Computed values

monoclinic FeLi₂Br₅ (Cm) | MACE-MPA-0 (machine-learned potential) | volume per atom 29.9 Å3/atom
Ba2MnF7 (C2/c) | r²SCAN+U | volume per atom 15.5 Å3/atom
orthorhombic ferric oxychloride (FeOCl) (Pmmn) | optB88-vdW (remark: in its own antiferromagnetic order) | magnetization M 0.00 μB/atom
orthorhombic InYSr₂Te₅ (Cmc2₁) | r²SCAN+rVV10 | elastic constant C11 74.4 GPa | elastic constant C12 17.9 GPa | elastic constant C13 26.7 GPa | elastic constant C22 53.1 GPa | elastic constant C23 24.8 GPa | elastic constant C33 53.5 GPa
cubic WNb₃O₈ (Pm3̄m), +2.4% uniaxial strain along [111] | HSE06 hybrid DFT | density of states N(E) averaged over approximately EF ± 0.4 eV 0.694 states/eV per atom | elastic strain energy 1.413 meV per atom | applied uniaxial stress (σ > 0 for tension) 3.231 GPa
rhombohedral TlBe₂BO₃F₂ (R32) | r2SCAN meta-GGA | basal-plane hole effective mass 3.9 m0
tetragonal PaRbSe₂S (P4/mmm) | r²SCAN+rVV10 | VBM-referenced center of mass of the occupied Se 4p partial DOS -2.03 eV | sulfur 3p occupation number per atom 4.4 | VBM-referenced center of mass of the occupied S 3p partial DOS -2.43 eV
tetragonal MnBaSb (P4/nmm) | DFT (PBEsol) (remark: not the ground state) | volume per atom 28.2 Å3/atom
orthorhombic SnSb₃ (Pmm2), neutral H interstitial (Hᵢ), 32-atom cell | r2SCAN meta-GGA | largest host-atom relaxation distance 0.724 Å
orthorhombic BiCa₃Sb (Pmmn) | r²SCAN+rVV10 | shortest Ca–Bi distance 3.09 Å | shortest Ca–Sb distance 3.10 Å
monoclinic Al₃YO₆ (C2/c), Cl interstitial (Clᵢ) | r²SCAN, against HSE06's band edges | donor CTL below the CB minimum 3.82 eV | depth ΔE of the deepest defect level from the closer of Ec and Ev 2.57 eV | acceptor CTL w.r.t. VBM 2.57 eV
hexagonal chromium disilicide, Sb atom occupying a Si lattice site (Sb_Si) | HSE06 hybrid DFT | (+1/0) charge transition level above the VBM 0.84 eV | (+1/0) charge transition level below the CBM 0.53 eV
film of RbHoO₂(0001) on PbS(100) | r²SCAN+rVV10 with HSE06 band edges (remark: 4f levels left out) | Ev(RbHoO₂) - Ev(PbS) 0.32 eV
monoclinic InAuS (P2₁/c), In-site vacancy (V_In) | r²SCAN with HSE06 band edges | (+1/0) charge transition level above the VBM 0.30 eV | (+1/0) charge transition level below the CBM 1.08 eV
SrPd4In (F-43m) | r2SCAN meta-GGA | reflectivity (450 nm) 64 % | reflectivity (550 nm) 61 % | reflectivity (633 nm) 63 % | reflectivity (650 nm) 64 %
Sr2Cu2CdO2Se2 (I4/mmm), on the lattice of Sr2Cu2ZnO2Se2 | HSE06 hybrid DFT (remark: doubtful) | calculated smallest valence-to-conduction band gap at the same k-point 1.850 eV
orthorhombic Nb₃Ag₂AsS₆ (Amm2) | r2SCAN meta-GGA | plasma frequency 2.30 eV | rms electron group velocity at EF 2.58 ×10⁵ m/s | resistivity–mean free path product (ρλ) 25.9 ×10⁻¹⁶ Ω m² | min. plasma freq. 1.46 eV | Drude plasma energy (maximum over directions) 2.65 eV | ρ × λ (best axis) 18.9 ×10⁻¹⁶ Ω m²
monoclinic Mn₃O₅B (P2/m) | r²SCAN+U | avg. Bader vol. (Mn) 9.1 Å^3 | avg. Bader vol. (B) 1.6 Å^3 | avg. Bader vol. (O) 12.8 Å^3
rock-salt ScS (Fm-3m), -2.25% uniaxial strain along [001] | DFT (PBEsol) (remark: without LO-TO splitting) | highest optical phonon frequency at Γ 375 1/cm
orthorhombic Co₂Sc₇Te₂ (Imm2) | r2SCAN meta-GGA | ⟨q_Bader⟩(Sc) 1.29 e | ⟨q_Bader⟩(Co) -2.91 e | ⟨q_Bader⟩(Te) -1.62 e
orthorhombic rhodium germanide (RhGe) (Pnma) | r2SCAN meta-GGA | high-energy cut-off of the phonon spectrum 32 meV
CoSi₂(110)/AgInS₂(101) interface | r²SCAN+rVV10 | minimum atom–atom distance between film and substrate 2.26 Å | interfacial dipole shift 0.17 eV
P4/mmm CoPt(101) on Cmce KO(110) | r²SCAN+rVV10 | minimum atom–atom distance between film and substrate 1.92 Å | interfacial dipole shift 3.47 eV
orthorhombic VCrAgO₄ (Pmma) | r²SCAN+U (remark: the magnetic order is undecided) | saturation magnetisation μ_0M_s 0.57 T
tetragonal Bi₂NdO₄Cl (P4/mmm) | BEEF-vdW | volume per atom 18.2 Å3/atom; vs experimental value: volume 17.16 Å³/atom (diffraction)
Pd2SnTe3 (P-3m1) | r²SCAN+rVV10 | E_f -0.36 eV atom⁻¹
monoclinic cadmium tetraphosphide (CdP₄) (P2₁/c), excess electron self-trapped as a small polaron | r2SCAN meta-GGA (remark: no self-trapped carrier was found) | trapping energy 0.00 eV
monoclinic SnGeSe₂ (P2₁/m) | r²SCAN+rVV10 | E above hull 29 meV per atom | crystal binding energy relative to isolated atoms 3.56 eV atom⁻¹ | density 5.69 g/cm3 | heat of formation with spin-orbit effects included -0.326 eV atom⁻¹
Cr2CoRu (Pmmm) | r2SCAN meta-GGA | saturation magnetisation μ_0M_s 0.68 T | Fermi-level spin polarization 3 %
tetragonal FeIrTiGe (I4̄m2) | PET-OMat-S (machine-learned potential) | frequency of the lowest Γ-point optical mode (negative values denote imaginary frequencies) 130.6 1/cm
cubic perovskite rubidium zinc fluoride | PET-MAD-S 1.6 (machine-learned potential) | volume per atom 13.8 Å3/atom; vs experimental value: RbZnF3 (P63/mmc): volume 14.50 Å³/atom (diffraction)
orthorhombic palladium selenite (PdSeO₃) (Pnma), at 600 K | r2SCAN meta-GGA | upper cut-off frequency enclosing 50% of the integrated spectral thermal conductivity κ(ω) for 100 nm grains 62 1/cm | upper cut-off frequency enclosing 90% of the integrated spectral thermal conductivity κ(ω) for 100 nm grains 204 1/cm